Calculated properties

HSE06 predicts that monazite-type CaSO4 has a calculated minimum direct band gap of 8.21 eV.
r²SCAN predicts that NaClO3 in R3 has a total magnetic moment per atom of 0.00 Bohr magnetons per atom.
PBEsol predicts that Ge5Si7 in P3m1 has a unit cell dimension a of 3.900 Å and a unit-cell edge length c of 19.31 Å.
WC gives α-Ta2C ((0001) biaxial strain, ε_∥ = -3.6%, ε_⊥ = 0) a DOS within ~0.2 eV of E_F of 0.228 states/eV per atom.
r²SCAN predicts that BaVS3 (barium vanadium sulfide) in C2/c has a V/N of 23.2 A^3/atom. Measurements on BaVS3 (P63/mmc) find a volume of 21.97 Å³/atom (diffraction).
r²SCAN predicts that Cs3GaWO6 (cesium gallium tungsten oxide) in P2 has a V/N of 21.9 A^3/atom.
PBE predicts that Ho3W2B10 (holmium tungsten boride) in P2/m has a ΔE_f of -0.53 eV atom⁻¹.
r²SCAN+rVV10 gives GdSeCl in Pmmn a V/N of 29.2 A^3/atom.